Computed values

hexagonal perovskite Ba₅Ta₄O₁₅, ion: Mn4+ by a hybrid's calculation of manganese's light (HSE06 ΔSCF on r²SCAN+U's structure, scaled to measurement) → photon energy of the ²E_g → ⁴A_2g line of tetravalent manganese 1.80 eV